Computed values

At the DFT (PBEsol) level, ordered Mg0.5Cd0.5GeO3 (space group R3, no. 146) shows a hole effective mass (harmonic mean over directions) of 2.122 m_e, a modulus of rigidity (Hill average) of 74.84 GPa, a Young's modulus (Voigt–Reuss–Hill average) of 195.3 GPa, a highest zone-center phonon frequency of the computed cell of 678.3 1/cm, a mixing energy relative to CdGeO3 and MgGeO3 in the R-3 structure of 13.60 meV/atom and a polycrystalline Poisson's ratio ν (Hill average) of 0.305.
According to HSE06, on the structure from r²SCAN, of the electrons alone, at long wavelengths, tetragonal LaOCl (space group P4/nmm) has a birefringence Δn calculated with HSE06 of 0.050 and a refractive index from the HSE06 hybrid functional of 1.967.
According to r2SCAN meta-GGA, Ba2ZrB4O10 (space group C2) has a bulk modulus B of 158 GPa.
At the DFT (PBE) level, ScPt (space group Cmcm, no. 63) shows a volumetric mass density of 10.55 g/cm^3, a cohesive energy per atom of 6.02 eV per atom and a D(EF) of 0.78 per eV per atom.
At the a calculation of effective masses (r²SCAN on HSE06's structure, without spin-orbit coupling) level, Cd2TiO4 (space group Pbam, no. 55) shows an average hole effective mass (r2SCAN) of 1.26 m_e, an electron DOS mass of 0.35 m_e, a smallest principal value of the conduction-band effective mass tensor of 0.30 m_e, a heaviest principal electron mass of 0.46 m_e, a vertical energy gap from the conduction band edge to the next band up of 0.77 eV and a m*_DOS,h of 1.42 m_e.
According to a learned potential (on structures that it relaxed and DFT didn't), TiTaO4 (space group I4_1md, no. 109) (ion: Li, by: interstitial, directions: 1) has a ML-potential diffusion barrier for interstitial lithium along the most favourable path of 0.09 eV.
At the MACE-MPA-0 (machine-learned potential) level, W2Nb (space group P-3m1, no. 164) shows a minimum optical phonon frequency ω_min at the Γ point (imaginary modes negative) of 149.8 1/cm.
At the AFQMC on cohesion (with the RPA's size correction) level, KCuH2 (space group I-42d, no. 122) shows an AFQMC cohesive energy of 2.42 eV per atom and a relative correlation contribution to the cohesive energy of 44 %.
At the HSE06 hybrid DFT level, Li3Sc3Te2O12 (space group P1, no. 1) shows a computed E_gap of 5.4 eV.
Measurements on unstrained KMgH3 (Pm-3m) find a volume of 13.04 Å³/atom (diffraction). At the PET-MAD-S 1.6 (machine-learned potential) level, perovskite KMgH3 (ε_[111] = -0.75%, uniaxial) shows an average volume per atom of 13 Å^3/atom.
According to PW91, Mg2HgSSe2 (space group I-4m2, no. 119) (using the Cd2HgSSe2 cell parameters) has a computed smallest direct gap of 1.008 eV.
According to r²SCAN+rVV10, MgSO3·5H2O (space group P1, no. 1) has an average volume per atom of 8 Å^3/atom.